First-principles data

| compound | space group | system | theory | remark | result | experimental value |
|---|---|---|---|---|---|---|
| rhombohedral Cs<sub>2</sub>I<sub>6</sub>SbTl | R-3 | - | hybrid DFT (HSE06) | - | theoretical band gap 1.5 eV | - |
| orthorhombic NaO<sub>8</sub>Pa<sub>3</sub> | Cmmm | - | r2SCAN+rVV10 | - | volume 13 Å³ per atom | - |
| AgAl6 | R-3 | - | PET-MAD-S 1.6 (machine-learned potential) | - | lowest optical phonon at the zone centre (negative if imaginary) 126.2 cm⁻¹ | - |
| rock-salt CsF | Fm-3m | at 4 GPa | DFT (r2SCAN) | - | mean electron effective mass 0.55 electron masses | - |
| tetragonal AgBi<sub>2</sub>La | P4/nmm | - | DFT (r2SCAN) | - | net magnetic moment 0.0 μB per atom | - |
| hexagonal Ir<sub>2</sub>RuZn | P6<sub>3</sub>/mmc | spin-paired calculation | DFT (PBE) | - | shear modulus 144 GPa; Young's modulus 364 GPa | - |
| rhombohedral ordered LiTa<sub>0.5</sub>Nb<sub>0.5</sub>O<sub>3</sub> | R3 | - | CHGNet 0.3.0 (machine-learned potential) | - | shear modulus (Hill average) 50.99 GPa; Young's modulus (Hill average) 130.5 GPa; energy of mixing from LiNbO3 and LiTaO3 in the R3c structure 0.996 meV/atom; Poisson's ratio (Hill average) 0.280; longitudinal speed of sound in a polycrystal 5.375 km/s; transverse speed of sound in a polycrystal 2.972 km/s | - |
| orthorhombic CaN<sub>2</sub>Si | Pbca | - | hybrid DFT (HSE06) | - | theoretical band gap 4.9 eV | optical gap = 4.16 eV (orthorhombic, approximate value, diffuse reflection spectrum) |
| LiBiS2 | Fd-3m | - | DFT (r2SCAN) | - | volume 22 Å³ per atom | - |
| CsBa3GeCl3 | Pm-3m | - | DFT (r2SCAN) | - | density 4.05 g/cm³; energy above competing phases 19 meV/atom; cohesive energy 3.71 eV/atom; states at Fermi level 0.06 per eV per atom | - |
| tetragonal As<sub>2</sub>BaFeNi | I-4m2 | double counting: fixed, kelvin: 600 | PBEsol+DMFT at 600 K with a fixed double counting | - | magnetic ions' share of the states at the poorer edge of the gap by DMFT, taken as 0 if there is no gap or a wide band sets it 0.0 % | - |
| monoclinic CoK<sub>2</sub>O<sub>4</sub>Pb | C2 | - | DFT (r2SCAN) | - | theoretical least direct gap 1.17 eV | - |
| monoclinic Bi<sub>7</sub>Na<sub>8</sub>PdSb<sub>2</sub> | Pm | - | r2SCAN+rVV10 | - | net magnetic moment 0.0 μB per atom | - |
| hexagonal CHfMoTi | P6<sub>3</sub>mc | - | DFT (PBE) | - | density of states within about 0.2 eV of the Fermi level 1.153 states/eV per atom | - |
| trirutile Cr<sub>2</sub>O<sub>6</sub>W | - | - | r2SCAN+U | - | shear modulus 114.9 GPa; Young's modulus 296 GPa | - |
| tetragonal CdF<sub>4</sub>Rb<sub>2</sub> | I4/mmm | - | r2SCAN, of the electrons alone, at long wavelengths | - | birefringence 0.002; refractive index 1.473 | - |
| Co2F3 | R-3c | - | r2SCAN+U | - | largest atomic moment 2.29 μB; magnetisation 0.00 T; lead of parallel spins over the best other order -6 meV per magnetic atom | - |
| β-cristobalite SiO2 | I-42d | at 2 GPa | PET-OMat-S (machine-learned potential) | - | volume 14 Å³ per atom | SiO2 (P3221) at ambient pressure: volume = 12.56 Å³/atom (diffraction) |
| monoclinic Ba<sub>2</sub>CoO<sub>6</sub>Pt | C2 | - | r2SCAN+U | - | volume 14 Å³ per atom | - |
| tetragonal AlBGa<sub>2</sub>N<sub>4</sub> | P-42m | - | r2SCAN+D4 | doubtful: it includes the strain energy of another functional's geometry | formation energy -0.9 eV per atom | - |
| Na3O(CN) | P4mm | - | the Bethe-Salpeter equation (on r2SCAN's bands) | - | binding energy of the lowest singlet exciton by the Bethe-Salpeter equation 1.177 eV; height of the first bright exciton above the lowest singlet 0.000 meV; total oscillator strength of the first bright exciton 2.66 per nm³; height of the lowest singlet exciton above the lowest triplet 202.4 meV | - |
| orthorhombic B<sub>2</sub>F<sub>2</sub>O<sub>5</sub>Sc<sub>2</sub> | Cmmm | - | hybrid DFT (HSE06) | - | theoretical least direct gap 6.77 eV | - |
| cubic La<sub>3</sub>NSc | Pm-3m | - | DFT (r2SCAN) | - | density of states within about 0.2 eV of the Fermi level 1.029 states/eV per atom | - |
| tetragonal ordered In<sub>0.5</sub>Ga<sub>0.25</sub>Al<sub>0.25</sub>Sb | P-42m | - | PET-OMAD-S (machine-learned potential) | without LO-TO splitting | highest zone-center phonon frequency 294 cm⁻¹ | - |
| HfZr2N3 | P-3m1 | - | DFT (PBEsol) | - | lowest optical phonon at the zone centre (negative if imaginary) 124.4 cm⁻¹; resistivity from phonons at 300 K (in the basal plane) 12.11 μΩ cm; resistivity from phonons at 300 K (along c) 12.79 μΩ cm; electron-phonon coupling constant λ 0.679; electrons' mean free path at 300 K 6.067 nm | - |
| tetragonal C<sub>3</sub>Ti<sub>2</sub>V | I4/mmm | - | PET-MAD-S 1.6 (machine-learned potential) | - | lowest optical phonon at the zone centre (negative if imaginary) 209.1 cm⁻¹ | - |
| monoclinic MnN<sub>2</sub>Zr | P2/c | - | DFT (r2SCAN) | - | formation energy -1.2 eV per atom | - |
| Sb2Te3 | R-3m | sheet, 3 layers | PBE+D3(BJ) | - | cleavage energy 0.5 J/m² | - |
| tetragonal LaLiO<sub>2</sub> | P4/nmm | - | DFT (r2SCAN) | - | formation energy -2.8 eV per atom | - |
| cubic CdIn<sub>2</sub>S<sub>4</sub> | Fd-3m | - | HSE06@PBE | - | theoretical smallest direct gap 2.351 eV | smallest direct gap = 2.5 eV (300 K, reflectivity) |
| monoclinic Bi<sub>2</sub>S<sub>6</sub>SbY | Cm | sheet, 2 monolayers | vdW-DF-C09 | - | cleavage energy 0.4 J/m² | - |
| orthorhombic In<sub>2</sub>LiMg<sub>2</sub> | Cmcm | spin-paired calculation | DFT (r2SCAN) | - | density 4.40 g/cm³; cohesive energy 2.17 eV/atom; states at Fermi level 0.267 per eV per atom | - |